Simulation summary

1. Au4Bi (space group #74): r2SCAN meta-GGA Fermi-level DOS including spin-orbit effects 0.30 per eV per atom
2. Sc8PTe3S3 (space group #166): r2SCAN meta-GGA optical absorption per unit volume of a small spherical particle in water between 400 and 700 nm 22 μm²/μm³, optical absorption per unit volume of a small spherical particle in water between 700 and 1350 nm 9.9 μm²/μm³
3. SrPdPtAl5 (space group #44): r2SCAN meta-GGA elastic constant C44 45.4 GPa, elastic constant C55 50.5 GPa, elastic constant C66 64.7 GPa
4. KAgGa2O4 (space group #7), (0 1 1)-oriented surface: r2SCAN meta-GGA (remark: may be polar) γ_surf 0.94 J/m²
5. CdGaAsO (space group #160): HSE06 hybrid DFT (remark: without LO-TO splitting) highest optical phonon frequency at Γ 536 cm⁻¹
6. TiCu3Ga (space group Cmcm): r2SCAN meta-GGA elastic constant C11 260 GPa, elastic constant C12 143 GPa, elastic constant C13 59.2 GPa, elastic constant C22 164 GPa, elastic constant C23 136 GPa, elastic constant C33 258 GPa
7. La4BiAsS2 (space group #10): r2SCAN+rVV10 elastic constant C11 120 GPa, elastic constant C12 38.5 GPa, elastic constant C13 53.6 GPa, elastic constant C22 124 GPa, elastic constant C23 54.7 GPa, elastic constant C33 108 GPa
8. K3YbSi2O7 (space group P63/mcm): r2SCAN meta-GGA net magnetic moment μ 0.00 μB/atom
9. Ba4As2S (space group #122): r2SCAN+rVV10 G-modulus 20.7 GPa, E 51.9 GPa, Poisson coefficient 0.25, crystal density 5.14 g cm⁻³, bulk modulus B 34.6 GPa, universal anisotropy index A^U 0.37
10. nickel orthovanadate (space group #64): r2SCAN+rVV10 bulk elastic modulus 150 GPa; vs experimental value: bulk modulus = 143 GPa (powder, high-pressure X-ray diffraction to 7.6 GPa)
11. TbRhIn5 (space group #123), (1 0 0)-oriented surface, terminated by 3 In over TbRhIn2 and, on the other side, terminated by TbRhIn2 over 3 In: r2SCAN meta-GGA average surface energy 0.97 J/m², mean surface stress (fxx + fyy)/2 (tension positive) 1.7 N/m
12. Al2SiTe (space group #122): HSE06 hybrid DFT average volume per atom 26.4 Å³ per atom
13. LiLaNi2Pb2 (space group #164), non-spin-polarized: r2SCAN meta-GGA formation enthalpy -0.30 eV atom⁻¹
14. cubic antiperovskite Sr3PN: r2SCAN with spin–orbit coupling (remark: The undoped crystal's own electrons and holes change the coefficient by 10 μV/K or more up to 10¹⁸ per cm³ at 900 K, and the second set's often at heavier doping and lower temperature too. Those values hang on the gap, and on giving electrons and holes the same relaxation time. r2SCAN usually makes a gap too narrow. HSE06 gives these bands a gap of 1.29 eV) intrinsic σ/τ at 600 K 0.0028 ×10¹⁸ per Ω m s, intrinsic σ/τ at 900 K 0.068 ×10¹⁸ per Ω m s
15. Ba2Pd6P3 (space group #189): r2SCAN meta-GGA electronic density of states at the Fermi level N(EF) 0.25 per eV per atom
16. calcium hexafluorophosphate (space group #115): r2SCAN+rVV10 EFG Vzz (Ca) -0.43 ×10²¹ V/m², asymmetry parameter η of the Ca EFG tensor 0.00, absolute value of the nuclear quadrupole coupling constant of calcium 0.425 MHz, position of the highest-frequency peak in the calcium NQR spectrum 0.091 MHz, EFG Vzz (P) 0.42 ×10²¹ V/m², asymmetry parameter η of the P EFG tensor 0.57
17. C8H8Br2O6 (space group P21/c): r2SCAN+rVV10 NN H–O separation 0.97 Å, NN C–H separation 1.08 Å, NN C–O separation 1.23 Å, nearest-neighbour spacing d(C–C) 1.38 Å, NN C–Br separation 1.90 Å
18. Cs2NaMoF6 (space group Fm-3m): HSE06 hybrid DFT (remark: without LO-TO splitting) highest optical phonon frequency at Γ 506 cm⁻¹
19. Rh2PtNiAl4 (space group R-3m): GGA-PBEsol (remark: without LO-TO splitting) highest optical phonon frequency at Γ 335 cm⁻¹
20. carbon (space group #227), C-B pair (C_i–B_C): HSE06 hybrid DFT (remark: another spin is within 0.1 eV) net magnetic moment of the defect with charge -1 0 μB
21. Bi24Nb2O41 (space group #16): r2SCAN meta-GGA high-frequency dielectric constant 5.56, min. optical phonon freq. 22 cm⁻¹, highest optical phonon frequency for q → 0 including the nonanalytic term 805 cm⁻¹
22. Sc6MnCo2 (space group Immm): r2SCAN meta-GGA Sc 3d PDOS at EF (states/eV/Sc atom) 0.82, Mn 3d PDOS at EF (states/eV/Mn atom) 0.41, Co 3d PDOS at EF (states/eV/Co atom) 0.55
23. chromium germanium telluride (space group #148): r2SCAN+rVV10 area-normalized exfoliation energy 18.0 meV/Å², per-atom exfoliation energy 74 meV per atom, ionization potential (IP) of the isolated layer 5.18 eV
24. C6Br2F4 (space group #14): r2SCAN with spin–orbit coupling valence-band spin-splitting energy 0.00 meV, valence-band linear Rashba/Dresselhaus spin-splitting coefficient 0.00 eV Å, energy separation of the spin-split conduction bands 0.00 meV, spin-splitting parameter α of the conduction band 0.00 eV Å
25. Mg6Rh5 (space group Immm): r2SCAN meta-GGA mean Bader atomic volume of magnesium 5.8 Å³, mean Bader atomic volume of rhodium 28.2 Å³
26. AmRe3O12 (space group #176): r2SCAN meta-GGA E_hull 0.0 meV per atom, cohesive energy per atom 5.74 eV atom⁻¹, crystal density 5.86 g cm⁻³, DFT+SOC formation energy -2.046 eV atom⁻¹
27. C14H16N2O2S (space group #2): r2SCAN+rVV10 NN H–N separation 1.02 Å, NN C–H separation 1.08 Å, NN C–O separation 1.23 Å, NN C–N separation 1.33 Å, nearest-neighbour spacing d(C–C) 1.36 Å, NN C–S separation 1.68 Å
28. Zn2Sc3In5Sn2O18 (space group #2): r2SCAN meta-GGA net magnetic moment μ 0.00 μB/atom
29. Ra2PdO3 (space group #71), (1 0 0)-oriented surface, 7.9 Å thick film: GGA-PBEsol electronic DOS in a window of about ±0.2 eV centered on the Fermi energy 0.242 states/eV per atom
30. amorphous niobium aluminum oxide (Al/(Nb+Al) = 0.05): r2SCAN+rVV10 (remark: a learned potential made the glass) mean cationic coordination number ⟨CN⟩ 5.379, average nearest-neighbor bond length 1.942 Å, formation energy E_f -2.850 eV atom⁻¹
31. Cu0.733Pd0.267RhO2 (space group #166), random mixed crystal: r2SCAN meta-GGA average volume per atom 11.8 Å³ per atom
32. Mg8PdIn2 (space group #71): r2SCAN meta-GGA mean Bader atomic volume of magnesium 8.5 Å³, mean Bader atomic volume of palladium 58.5 Å³, mean Bader atomic volume of indium 54.5 Å³